Computed values

Q: What does DFT (PBEsol) give for breithauptite (nickel antimonide) (NiSb) (#194)?
A: The softest optical mode frequency at q = 0 (negative if unstable) is 133.3 cm^-1, the orientation-averaged linear thermal expansion coefficient α$_{L}$(300 K) is 12.02 10⁻⁶/K, the in-plane (⊥ c) coefficient of linear thermal expansion at 300 K is 11.59 10⁻⁶/K, the α$_{c}$ at 300 K is 12.87 10⁻⁶/K, the Grüneisen coefficient at a temperature of 300 K is 1.956 and the C$_{p}$ at 300 K is 49.24 J/(mol K).
In the lab, it shows a heat capacity of 49.7 J/(mol K) (B8, 298 K).

Task: estimate the PET-OMAD-S (machine-learned potential) result for cooperite (platinum(II) sulfide) (PtS).
Answer: S at 298.15 K 59.40 J/(mol K)
Experimentally, PtS (P42/mmc) has a standard entropy of 55.06 J/(mol K) (298 K).

Q: What does DFT (PBEsol) give for cubic zirconium carbide (ZrC) (under an applied pressure of 12 GPa)?
A: The orientation-averaged linear thermal expansion coefficient α$_{L}$(300 K) is 4.166 10⁻⁶/K, the Grüneisen coefficient at a temperature of 300 K is 1.427, the C$_{p}$ at 300 K is 36.56 J/(mol K) and the S at 298.15 K is 30.50 J/(mol K).
In experiments on ZrC (Fm-3m) at ambient pressure, the heat capacity is 9.13 cal/(mol K) (298.15 K) and the standard entropy is 7.96 cal/(mol K) (single crystal, 298.15 K). In experiments on ZrC (face-centred cubic, Fm-3m) at ambient pressure, the linear thermal expansion coefficient is 6.93 10⁻⁶/K.

Task: estimate the DFT (PBEsol) result for K$_{2}$PdC$_{2}$ (#164).
Answer: softest optical mode frequency at q = 0 (negative if unstable) 52.68 cm^-1, orientation-averaged linear thermal expansion coefficient α$_{L}$(300 K) 21.14 10⁻⁶/K, in-plane (⊥ c) coefficient of linear thermal expansion at 300 K 36.18 10⁻⁶/K, α$_{c}$ at 300 K -8.933 10⁻⁶/K, Grüneisen coefficient at a temperature of 300 K 1.164 and C$_{p}$ at 300 K 106.90 J/(mol K)

Task: estimate the PBEsol, harmonic result for TlScSe2 (R-3m).
Answer: edge ratio ν$_{high}$/ν$_{low}$ of the lowest-frequency vibrational band gap calculated with PBEsol (1 if no gap opens) 1, zero-point vibrational energy calculated with PBEsol 22.5 meV per atom, vibrational contribution to the entropy at T = 298 K from DFT-PBEsol 172.8 J/(mol K) and constant-volume heat capacity at 298 K (PBEsol, harmonic approximation) 96.4 J/(mol K)

Q: What does a learned potential, quasi-harmonic to first order, at constant pressure, on a structure that the potential relaxed and DFT didn't give for Mg$_{2}$TiIr$_{5}$B$_{2}$ (#127)?
A: The constant-pressure heat capacity at 300 K from a machine-learning potential is 218 J/(mol K).

Q: What does PBEsol, harmonic, at constant volume give for Cs3BiBr6 (P42/m)?
A: The constant-volume heat capacity at 298 K (PBEsol, harmonic approximation) is 246 J/(mol K).

Task: estimate the DFT (PBEsol) result for NaInSe$_{2}$ (#166).
Answer: S at 298.15 K 159.20 J/(mol K)

Task: estimate the PBEsol, quasi-harmonic to first order, at constant pressure result for ErAlWO$_{6}$ (#149).
Answer: C$_{p}$ at 300 K (PBEsol) 166.5 J/(mol K)

Task: estimate the r²SCAN, quasi-harmonic to first order, at constant pressure result for barium hexafluorosilicate (BaSiF$_{6}$) (#166).
Answer: r2SCAN isobaric heat capacity at 300 K 157.6 J/(mol K)

Task: estimate the DFT (PBEsol) result for SrZn$_{2}$N$_{2}$ (#164).
Answer: S at 298.15 K 124.25 J/(mol K)

Q: What does DFT (PBEsol) give for CaCdC2O6 (R-3)?
A: The softest optical mode frequency at q = 0 (negative if unstable) is 93.56 cm^-1, the orientation-averaged linear thermal expansion coefficient α$_{L}$(300 K) is 7.574 10⁻⁶/K, the Grüneisen coefficient at a temperature of 300 K is 0.853, the C$_{p}$ at 300 K is 162.7 J/(mol K) and the S at 298.15 K is 189.5 J/(mol K).

Q: What does PET-OMAD-S (machine-learned potential) give for pyrite-type iron diselenide (FeSe2)?
A: The softest optical mode frequency at q = 0 (negative if unstable) is 135.1 cm^-1, the orientation-averaged linear thermal expansion coefficient α$_{L}$(300 K) is 10.61 10⁻⁶/K, the Grüneisen coefficient at a temperature of 300 K is 1.780, the C$_{p}$ at 300 K is 69.15 J/(mol K) and the S at 298.15 K is 78.15 J/(mol K).
In experiments on FeSe2 (Pnnm), the standard entropy is 86.79 J/(mol K) (298.15 K, quoted from a thermodynamic data assessment). In experiments on FeSe2 (marcasite, Pnnm), the heat capacity is 72.96 J/(mol K) (298.68 K).

Q: What does DFT (PBEsol) give for ε-iron monosilicide (FeSi) (under an applied pressure of 4 GPa)?
A: The softest optical mode frequency at q = 0 (negative if unstable) is 216.4 cm^-1, the orientation-averaged linear thermal expansion coefficient α$_{L}$(300 K) is 6.397 10⁻⁶/K, the Grüneisen coefficient at a temperature of 300 K is 1.552, the C$_{p}$ at 300 K is 41.06 J/(mol K) and the S at 298.15 K is 35.74 J/(mol K).
Measurements on FeSi (P213) at ambient pressure find a linear thermal expansion coefficient of 12.7 10⁻⁶/K (293 to 1343 K), a heat capacity of 11.4 cal/(mol K) (298 K) and a standard entropy of 11 cal/(mol K) (298 K).

Q: What does PET-MAD, quasi-harmonic to first order, at constant pressure, on a structure that the potential relaxed and DFT didn't give for anti-K2NiF4-type K$_{4}$OBr$_{2}$?
A: The constant-pressure heat capacity at 300 K from a machine-learning potential is 174.3 J/(mol K).

Task: estimate the a learned potential, harmonic, on a structure that the potential relaxed and DFT didn't result for Sr2AuAs (Fm-3m) (element: Sr).
Answer: upper-to-lower edge frequency ratio of the lowest phonon band gap (machine-learning potential, 1 if no gap) 1.27, vibrational zero-point energy calculated with a machine learning force field 17.6 meV per atom, S$_{vib}$ (298 K, MLIP) 188.4 J/(mol K), MLIP-predicted mean strontium phonon frequency 107 cm^-1 and one-dimensional root-mean-square displacement of strontium at 298 K (MLIP) 0.107 Å